Experimentally, W2ZrO8 (P213) has a band gap of 4.0 eV (powder). With HSE06+D3, we obtain for α-W₂ZrO₈ (remark: D3 may have made this false) a calculated minimum direct energy gap of 5.38 eV.

Calculations on PaInBr₆ in C2/m with HSE06 yield a calculated minimum direct energy gap of 2.45 eV, a calculated band gap with SOC of 2.23 eV and a calculated minimum direct band gap with spin-orbit coupling of 2.30 eV.

Experimentally, Zn2SiO4 (willemite, R-3) has a band gap of 5.4 eV and a density of 4 g/cm³. With HSE06, we obtain for Zn₂SiO₄ phase II a calculated minimum direct energy gap of 4.76 eV, a density ρ of 4.63 g cm⁻³ and an energy relative to competing phases of 26 meV atom⁻¹.

With HSE06, we obtain for K2GeVF6 in P-1 a calculated minimum direct energy gap of 3.59 eV.

With HSE06, we obtain for CsTiP2S8 in Cc a calculated minimum direct energy gap of 2.43 eV and a calculated band gap with SOC of 2.43 eV.

Calculations on RbNpTeSe in R3m with HSE06 yield a calculated minimum direct energy gap of 1.82 eV.

Calculations on EuNa₃I₆ in C2 with HSE06 yield a calculated minimum direct energy gap of 0.76 eV.

With HSE06, we obtain for MnGaBrCl4 in C2/m a calculated minimum direct energy gap of 4.40 eV.

Calculations on Cs2VBr4 in I4/mmm with HSE06 yield a calculated minimum direct energy gap of 3.79 eV.

Calculations on CoBiBa₂O₆ in I4/mmm with HSE06 yield a calculated minimum direct energy gap of 1.47 eV and a calculated band gap with SOC of 1.35 eV.

With r²SCAN+rVV10, we obtain for C18H36I20N4 in P-1 a calculated minimum direct energy gap of 1.09 eV and a calculated band gap with SOC of 0.95 eV.

With HSE06, we obtain for AlGaAu₂Se₄ in I4̄ a calculated minimum direct energy gap of 0.73 eV, a calculated band gap with SOC of 0.67 eV and a calculated minimum direct band gap with spin-orbit coupling of 0.67 eV.

Calculations on RhMg₂Li₃O₆ in C2/m with HSE06 yield a calculated minimum direct energy gap of 1.54 eV.

In the lab, In0.75Ga0.25P (P63mc) shows a band gap of 1.6 eV (nanostructure, 10 K, photoluminescence assigned to band-to-band emission). Calculations on GaIn₃P₄ in P4̄3m with r2SCAN yield a calculated minimum direct energy gap of 1.22 eV.

Calculations on PtNaAtO₆ in P312 with HSE06 yield a calculated minimum direct energy gap of 2.22 eV, a calculated band gap with SOC of 1.77 eV and a calculated minimum direct band gap with spin-orbit coupling of 1.94 eV.

With optB88-vdW, we obtain for MoLi₂O₄ in R3̄ a calculated minimum direct energy gap of 4.35 eV.

Calculations on CrCsP₂Se₅S₂ in C2 with HSE06 yield a calculated minimum direct energy gap of 2.66 eV.

Calculations on YbFr₂Br₄ in I4/mmm with r²SCAN+rVV10 yield a calculated minimum direct energy gap of 0.41 eV and a calculated band gap with SOC of 0.00 eV.

Calculations on Ge₄Se₃S in P1̄ with HSE06 yield a calculated minimum direct energy gap of 1.45 eV.

Calculations on CeLi₂KBr₆ in R3 with HSE06 yield a calculated minimum direct energy gap of 4.84 eV.

With HSE06, we obtain for CdTeI in C2/m a calculated minimum direct energy gap of 2.07 eV and a calculated band gap with SOC of 1.73 eV.

With r2SCAN, we obtain for V₆Mg₂Cu₈BaO₂₆ in Pm a calculated minimum direct energy gap of 0.85 eV.

With HSE06, we obtain for MgLi₄PoO₆ in C2 a calculated minimum direct energy gap of 3.66 eV, a calculated band gap with SOC of 3.50 eV and a calculated minimum direct band gap with spin-orbit coupling of 3.69 eV.

Calculations on Rb2KInF6 in P21/c with HSE06 yield a calculated minimum direct energy gap of 7.83 eV and a calculated band gap with SOC of 7.66 eV.

With HSE06, we obtain for Cd₂TeS in R3m a calculated minimum direct energy gap of 0.88 eV and a calculated band gap with SOC of 0.59 eV.

Calculations on Sn₂Ba₅Te₂ in Cmce with HSE06 yield a calculated minimum direct energy gap of 0.84 eV, a calculated band gap with SOC of 0.81 eV and a calculated minimum direct band gap with spin-orbit coupling of 0.84 eV.

Experiment gives CdCu2SiS4 (Pmn21) a band gap of 2.45 eV (orthorhombic). With HSEsol, we obtain for wurtz-stannite CdCu₂SiS₄ a calculated minimum direct energy gap of 2.36 eV.

Calculations on NaSi3As3 in Pbam with HSE06 yield a calculated minimum direct energy gap of 2.05 eV and a calculated band gap with SOC of 2.01 eV.

Calculations on ScCuPbSe₃ in Cmcm with r2SCAN yield a calculated minimum direct energy gap of 1.25 eV and a calculated band gap with SOC of 0.72 eV.

With GW (G₀W₀@r²SCAN), we obtain for Na₄P₂S₆ in C2/m a calculated minimum direct energy gap of 5.31 eV, a VBM quasiparticle weight Z of 0.78 and a quasiparticle weight at the conduction band minimum of 0.81.

Calculations on TcCaF₆ in P312 with r2SCAN yield a calculated minimum direct energy gap of 2.90 eV.

Calculations on K₃SeBrF₆ in P4/mbm with HSE06 yield a calculated minimum direct energy gap of 5.51 eV and a calculated band gap with SOC of 5.41 eV.